DFT results

At the DFT (PBEsol) level, Sr<sub>2</sub>H<sub>2</sub>O<sub>2</sub>ClBr [P3m1] shows a volume per atom of 18.7 Å3/atom.
According to r2SCAN+rVV10, SrMg2Bi2 [C2/m] has a volume per atom of 31.5 Å3/atom.
At the r2SCAN meta-GGA level, Sr<sub>2</sub>CoN<sub>2</sub> [I4/mmm] shows a volume per atom of 18.6 Å3/atom.
According to PET-MAD-S 1.6 (machine-learned potential), Ga2S3 [Cm] has a volume per atom of 24.1 Å3/atom. Experiment gives Ga2S3 (Cc) a volume of 21.34 Å³/atom (294 K, diffraction).
At the OFR2 level, dicopper antimonide [P4/nmm] shows a volume per atom of 15.8 Å3/atom. Measurements on Cu2Sb (P4/nmm) find a volume of 16.28 Å³/atom (diffraction).
At the PET-MAD-S 1.6 (machine-learned potential) level, Rb2Cd2SnTe4 [C2/m] shows a volume per atom of 36.7 Å3/atom.
At the r2SCAN meta-GGA level, Hf<sub>5</sub>In<sub>3</sub>B [P6<sub>3</sub>/mcm] shows a volume per atom of 20.0 Å3/atom.
According to r2SCAN+rVV10, Ba<sub>2</sub>MgTe<sub>3</sub> [Pnma] has a volume per atom of 37.2 Å3/atom.